First-principles data

| formula | space group | case | method | remark | result | measured |
|---|---|---|---|---|---|---|
| CuSbSe | Pmn2_1 | - | r²SCAN | - | energy above hull 62 meV/atom; cohesive energy 3.09 eV/atom; states at Fermi level 0.34 per eV per atom; unenhanced Sommerfeld coefficient 2.40 mJ/(mol K²); density 6.84 g/cm³; formation energy with spin-orbit coupling -0.105 eV/atom | - |
| Ti3CrFe2N | Fd-3m | double counting: fixed, bands: pbesol, kelvin: 600 | PBEsol+DMFT at 600 K with a fixed double counting | - | magnetic ions' share of the states at the poorer edge of the gap by DMFT, taken as 0 if there is no gap or a wide band sets it 0.00 %; electronic heat capacity coefficient by DMFT 16.1 mJ/(mol K²) | - |
| NdMg2Cu9 | P63/mmc | - | r²SCAN | - | energy above hull 0.0 meV/atom; states at Fermi level 0.37 per eV per atom; unenhanced Sommerfeld coefficient 10.4 mJ/(mol K²); density 7.29 g/cm³ | - |
| amorphous silicon boron aluminum oxide (B/(Si+B+Al) = 0.35, Al/(Si+B+Al) = 0.29) | - | - | r2SCAN+rVV10 | a learned potential made the glass | vibrational entropy at 300 K 1.66 k_B per atom; zero-point energy 109 meV/atom | - |
| anhydrite III (calcium sulfate) (CaSO4) | P6_422 | - | r²SCAN | - | isochoric heat capacity (50 K) 18.0 J/(mol K); isochoric heat capacity (100 K) 47.4 J/(mol K); isochoric heat capacity (200 K) 79.2 J/(mol K); isochoric heat capacity (298 K) 98.4 J/(mol K); isochoric heat capacity (600 K) 128.4 J/(mol K); isochoric heat capacity (1000 K) 141.0 J/(mol K) | heat capacity = 23.67 cal/(mol K) (soluble β, 298 K) |
| TiNbSiC | P63mc | - | PBEsol+DMFT | - | electronic heat capacity coefficient γ 4.136 mJ/(mol K²) | - |
| Ca2Pt2Bi | C2/c | - | r²SCAN | - | energy above hull 58 meV/atom; cohesive energy 4.49 eV/atom; states at Fermi level 0.40 per eV per atom; unenhanced Sommerfeld coefficient 4.75 mJ/(mol K²); density 9.74 g/cm³; formation energy with spin-orbit coupling -0.876 eV/atom | - |
| Ti4MnBi2 | I4/mcm | double counting: fixed, bands: r2scan, kelvin: 600 | r2SCAN+DMFT at 600 K with a fixed double counting, paramagnetic | - | paramagnet's gap by DMFT 0.0 eV; mass enhancement by DMFT 1.33; electronic heat capacity coefficient γ by DMFT, per formula unit 27.3 mJ/(mol K²) | Ti4MnBi2 (I4/mcm): band gap = 0 eV (a metal, no gap), Sommerfeld coefficient = 56.98 mJ/(mol K²) (above the magnetic order at 1.9 K, from 10 to 18 K, from the heat capacity, on a single crystal) |
| RuPt4 | R-3m | - | PBEsol+DMFT | - | electronic heat capacity coefficient γ 19.730 mJ/(mol K²) | - |
| Fe5CoGe2 | Pn-3m | - | r2SCAN, harmonic, at constant volume | - | harmonic heat capacity at 298 K by r2SCAN 183.2 J/(mol K) | - |
| BiCrSbO6 | P4_2nm | - | r2SCAN+U | - | vibrational entropy (50 K) 10.8 J/(mol K); vibrational entropy (100 K) 41.4 J/(mol K); vibrational entropy (200 K) 112.5 J/(mol K); vibrational entropy (298 K) 174.6 J/(mol K); vibrational entropy (600 K) 310.5 J/(mol K); vibrational entropy (1000 K) 420.3 J/(mol K) | - |
| PtNi2Cu3 | R-3m | (0001) surface, 12.5 Å film | PBEsol+DMFT | - | electronic heat capacity coefficient γ 32.868 mJ/(mol K²) | - |
| Gd2BiI2 | P-3m1 | - | r2SCAN+rVV10 | - | energy above hull 15 meV/atom; cohesive energy 4.15 eV/atom; states at Fermi level 0.39 per eV per atom; unenhanced Sommerfeld coefficient 4.55 mJ/(mol K²); density 7.17 g/cm³; formation energy with spin-orbit coupling -1.326 eV/atom | - |
| Y4CoIn3 | P4/mmm | - | r²SCAN | - | energy above hull 16 meV/atom; cohesive energy 4.06 eV/atom; states at Fermi level 0.36 per eV per atom; unenhanced Sommerfeld coefficient 6.80 mJ/(mol K²); density 6.35 g/cm³ | - |
| Ni2Rh2Ir5 | C2/m | - | r²SCAN | - | energy above hull 51 meV/atom; cohesive energy 6.17 eV/atom; states at Fermi level 1.05 per eV per atom; unenhanced Sommerfeld coefficient 22.32 mJ/(mol K²); density 17.65 g/cm³; formation energy with spin-orbit coupling 0.014 eV/atom | - |
| Sc4PdCu2In | R-3m | - | r²SCAN | - | energy above hull 34 meV/atom; cohesive energy 4.28 eV/atom; states at Fermi level 0.74 per eV per atom; unenhanced Sommerfeld coefficient 13.84 mJ/(mol K²); density 5.89 g/cm³ | - |
| Y6As5F | C2/m | - | r²SCAN | - | energy above hull 91 meV/atom; cohesive energy 5.25 eV/atom; states at Fermi level 0.29 per eV per atom; unenhanced Sommerfeld coefficient 8.3 mJ/(mol K²); density 5.42 g/cm³ | - |
| CoPt3 | Cmmm | - | r²SCAN | - | energy above hull 25 meV/atom; cohesive energy 5.55 eV/atom; states at Fermi level 0.66 per eV per atom; unenhanced Sommerfeld coefficient 6.24 mJ/(mol K²); density 18.38 g/cm³; formation energy with spin-orbit coupling -0.095 eV/atom | - |
| WMo2Cr3 | Cmmm | - | r²SCAN | - | energy above hull 171 meV/atom; cohesive energy 4.78 eV/atom; states at Fermi level 0.46 per eV per atom; unenhanced Sommerfeld coefficient 6.48 mJ/(mol K²); density 10.79 g/cm³; formation energy with spin-orbit coupling 0.170 eV/atom | - |
| CrIr | P4/mmm | - | PBEsol+DMFT | - | electronic heat capacity coefficient γ 5.760 mJ/(mol K²) | - |
| ordered ZrGe0.25Si0.75 | P2_1/m | - | r2SCAN, quasi-harmonic to first order, at constant pressure, with the electrons' part, if any | - | heat capacity at constant pressure at 300 K by r2SCAN 45.4 J/(mol K) | - |
| CoGeNS2 | Pmn21 | - | PET-MAD, harmonic, on a structure that the potential relaxed and DFT didn't | - | ratio of the lowest phonon gap's upper edge to its lower (1 if there is no gap) by a learned potential 1.54; zero-point energy by a learned potential 61.3 meV per atom; vibrational entropy at 298 K by a learned potential 99.5 J/(mol K) | - |
| Zr5CuSn3 | P6_3/mcm | - | r²SCAN | - | energy above hull 0.0 meV/atom; cohesive energy 5.28 eV/atom; states at Fermi level 0.75 per eV per atom; unenhanced Sommerfeld coefficient 15.84 mJ/(mol K²); density 7.65 g/cm³; formation energy with spin-orbit coupling -0.596 eV/atom | - |
| pyrochlore indium disilicate (In2Si2O7) | - | - | r²SCAN | - | isochoric heat capacity (50 K) 24 J/(mol K); isochoric heat capacity (100 K) 59 J/(mol K); isochoric heat capacity (200 K) 133 J/(mol K); isochoric heat capacity (298 K) 185 J/(mol K); isochoric heat capacity (600 K) 244 J/(mol K); isochoric heat capacity (1000 K) 263 J/(mol K) | - |
| Co4Al3Ni | Immm | cell parameters taken from Co4Pt3Ni | PBEsol+DMFT | - | electronic heat capacity coefficient γ 63.296 mJ/(mol K²) | - |
| NiGa2GeO6 | C2/c | - | r2SCAN+U | - | isochoric heat capacity (50 K) 17 J/(mol K); isochoric heat capacity (100 K) 63 J/(mol K); isochoric heat capacity (200 K) 137 J/(mol K); isochoric heat capacity (298 K) 181 J/(mol K); isochoric heat capacity (600 K) 227 J/(mol K); isochoric heat capacity (1000 K) 241 J/(mol K) | - |
| LaRu2Si2N | I4/mmm | +1.5% axial strain in the [110] direction | PBEsol+DMFT | - | electronic heat capacity coefficient γ 2.964 mJ/(mol K²) | - |
| SrZrSi2O7 | P21/c | - | r²SCAN | - | vibrational entropy (50 K) 12 J/(mol K); vibrational entropy (100 K) 48 J/(mol K); vibrational entropy (200 K) 125 J/(mol K); vibrational entropy (298 K) 192 J/(mol K); vibrational entropy (600 K) 344 J/(mol K); vibrational entropy (1000 K) 474 J/(mol K) | - |
| SrSc2Ir9 | R-3m | - | r²SCAN | - | energy above hull 97 meV/atom; cohesive energy 6.61 eV/atom; states at Fermi level 1.05 per eV per atom; unenhanced Sommerfeld coefficient 29.6 mJ/(mol K²); density 15.44 g/cm³; formation energy with spin-orbit coupling -0.471 eV/atom | - |
| Er2Mn3Si5 | P4/mnc | - | r²SCAN | - | energy above hull 0.0 meV/atom; states at Fermi level 0.41 per eV per atom; unenhanced Sommerfeld coefficient 9.7 mJ/(mol K²); density 6.99 g/cm³; net moment without 4f moments 1.7 μB per formula unit | - |
| VMo2 | I4/mmm | - | PBEsol+DMFT | - | electronic heat capacity coefficient γ 4.215 mJ/(mol K²) | - |
| Pt12CuZn3 | P4/mmm | - | r²SCAN | - | energy above hull 0.0 meV/atom; cohesive energy 5.09 eV/atom; states at Fermi level 0.80 per eV per atom; unenhanced Sommerfeld coefficient 30.2 mJ/(mol K²); density 18.37 g/cm³; formation energy with spin-orbit coupling -0.288 eV/atom | - |